Simulation summary

vdW-DF-C09 gives a slab model of the (001) surface of LaAlGe2 (about 7 Å thick (on the ordered crystal's own axes)) an E_vac − E_F of 3.45 eV. PBEsol on HSE06 bands with spin–orbit coupling gives free holes in berndtite (SnS2) in P-3m1, trigonal a drift mobility μ_a along a at T = 300 K of 2.7 cm² V⁻¹ s⁻¹ and a drift mobility along the c axis at 300 K of 15 cm² V⁻¹ s⁻¹. r2SCAN+rVV10 predicts that the dilute limit of Mo doping in InBi in P4/nmm, tetragonal (remark: it replaces In) has a ΔH_sol at saturation of 2.62 eV, a volume difference relative to the pure host of -4.8 Å³ per solute atom and a magnetic moment m of the solute of 2.0 μB. r²SCAN gives Y2ZnSnGe in Pmmn, orthorhombic a real part ε_1 of the complex permittivity for 633 nm light of 1.8 and an ε″(633 nm) of 19. r2SCAN+rVV10 with HSE06 band edges gives trigonal SrZn2P2(0001) with a tetragonal HfO2(101) overlayer a valence band offset of the film with respect to the substrate of -3.90 eV and a conduction band offset of the film with respect to the substrate of 0.96 eV. DFT-LDA gives Al2BiSbTe4 in P2/m, monoclinic a min. optical phonon freq. at Γ (imag. as negative) of 10.10 cm-1. r2SCAN+rVV10 shifted to the HSE06 gap gives C2H6MgO6 in P21/c a zero-frequency electronic refractive index of 1.51, an electronic dielectric constant of 2.28, a RI at 589 nm of 1.52, a double refraction at long wavelengths of 0.072, a birefringence at 589 nm of 0.077 and an Abbe's number of 65. r2SCAN+rVV10 predicts that Sc2SnTe4 in C2/m has an rms displacement of Te along the a axis at 298 K of 0.113 Å, an RMS atomic displacement (Te, b axis, 298 K) of 0.102 Å and an rms displacement of Te along c at 298 K of 0.105 Å. r²SCAN predicts that Rh2Cu3 in R-3m, rhombohedral (on the lattice of Au2Cu3) has an electronic density of states near the Fermi level (within about 0.2 eV) of 0.941 states/eV per atom, a spin polarisation near the Fermi level of -67.66 %, a maximum atom-resolved spin moment of 1.041 μB, a polarization-averaged intraband plasma energy of 4.845 eV, an ω_p (basal plane) of 4.732 eV and an unscreened plasma frequency along c of 5.062 eV. r2SCAN+rVV10 gives fcc Cu(111)/trigonal CaZn2P2(0001) (remark: this method failed a lab check: work of separation) a work of separation per unit area of 1.68 J/m². r2SCAN+rVV10 with HSE06 band edges predicts that V(Se) in Ag2CdSnSeS3 in Cm, monoclinic (in the growth that favours it most) (remark: further charges may be stable) has a defect formation energy of the +2 charge state for E_F at the valence band edge of 2.07 eV, a defect formation energy of the +1 charge state for E_F at the valence band edge of 1.66 eV and a defect formation energy of the 0 charge state for E_F at the valence band edge of 1.56 eV. r²SCAN predicts that Mo3MnInSnC2 in P3m1 (1 + 1 superlattice) has a net magnetization of 0.20 Bohr magnetons per atom. r2SCAN with spin–orbit coupling gives free holes in Sr5P3F in P63/mcm, hexagonal a peak thermoelectric power factor per relaxation time at 300 K of 2.3 ×10¹⁰ W/(m K² s), a peak thermoelectric power factor per relaxation time at 600 K of 6.2 ×10¹⁰ W/(m K² s) and a peak thermoelectric power factor per relaxation time at 900 K of 11 ×10¹⁰ W/(m K² s). r²SCAN gives YTi2Pt2In3 in Amm2, orthorhombic a computed E_g^SOC of 0.00 eV. r²SCAN gives PrEr3S6 in P21/m, monoclinic (at 600 K) a cubic anharmonic force as a percentage of the harmonic force at classical thermal displacements of 24, a 4ph percentage of the scattering rate of heat-carrying modes of 8 and an off-diagonal contribution to lattice thermal conductivity in percent of 14. r²SCAN gives Zr5Sn3O in P63/mcm, hexagonal a D_calc of 7.74 g/cm3, a formation energy with respect to competing phases of 13 meV/atom, a crystal binding energy relative to isolated atoms of 5.71 eV per atom and an electronic DOS g(E_F) of 0.55 per eV per atom. HSE predicts that BeGeSbP in Cc, monoclinic has a computed band gap of 0.79 eV. r2SCAN+rVV10 predicts that distorted-rutile NbO2 in I41/a, tetragonal has a volume per atom of 11.7 Å³/atom. In experiments on NbO2 (I41/a), the volume is 11.72 Å³/atom (diffraction). DFT-LDA gives Zr2PdSb3 in P-4m2, tetragonal a shear modulus μ of 40 GPa and a Young's modulus of elasticity of 108 GPa. r2SCAN+U gives Ba2InPuO6 in I4/m, tetragonal a Ba-site V_zz of -5.67 ×10²¹ V/m², a η_Q(Ba) of 0.00, an abs(C_Q) for Ba of 32.3 MHz, a maximum barium nuclear quadrupole resonance (NQR) frequency of 16.2 MHz, an In-site V_zz of 0.56 ×10²¹ V/m² and a η_Q(In) of 0.00. r²SCAN gives Y2RuAl in P4/mmm, tetragonal an in-plane ρ_0 × λ (⊥ c) of 15.67 10⁻¹⁶ Ω m² and a ρλ product along [001] of 14.21 10⁻¹⁶ Ω m². r2SCAN+rVV10 shifted to the HSE06 gap predicts that C24H20CuN14O6 in P-1 has a zero-frequency electronic refractive index of 1.80, an electronic dielectric constant of 3.23, a RI at 589 nm of 1.84, a double refraction at long wavelengths of 0.514, a birefringence at 589 nm of 0.573 and an Abbe's number of 24. r²SCAN gives SrGa2As2 in P2/m an average ħω_LO of 24 meV. HSE gives F on S's site in P2S7 in P21/c (site 4e at 0.45 0.1 0.62) a (1−/1+) charge transition level above the VBM of 1.76 eV and a (1−/1+) charge transition level below the CBM of 1.21 eV. r²SCAN predicts that ZnSb2O6 in P42/mnm has a volume per atom of 11.4 Å³/atom. Experiment gives it a volume of 11.19 Å³/atom (diffraction). r²SCAN predicts that MnIr3Al4 in Pmmm, orthorhombic has a net magnetization of 0.35 Bohr magnetons per atom. r²SCAN predicts that ScGa2 in Cmmm, orthorhombic has a real part ε_1 of the complex permittivity for 633 nm light of -4.0 and an ε″(633 nm) of 29. r2SCAN+rVV10 predicts that BaMg6Bi4 in I4/mmm, tetragonal has a wavelength at the reflectance minimum of 460 nm and a reflectance at the local minimum of the reflection spectrum of 42 %. r²SCAN predicts that TaVNi in Imma has a width of the hyperbolic region of 0.00 eV and an average interband dielectric loss factor ε″ over the 800–2500 nm band of 55. r2SCAN with spin–orbit coupling predicts that Mn7GeN2 in P4/mmm, tetragonal has an orbital contribution to the N magnetic moment with spins oriented along the c axis of -0.002 μB and a local orbital moment on N for spin quantisation along the a axis of 0.000 μB. GGA-PBEsol gives Pd4CoCu3O8 in R-3m, rhombohedral a computed band gap of 0.00 eV. r2SCAN+rVV10 predicts that Na2LiZnBr5 in Cmc21, orthorhombic has an electron effective mass along a of 0.25 m_0, an electron mass parallel to the c-axis of 0.35 m_0 and an electron effective mass m_e* along the b direction of 0.70 m_0.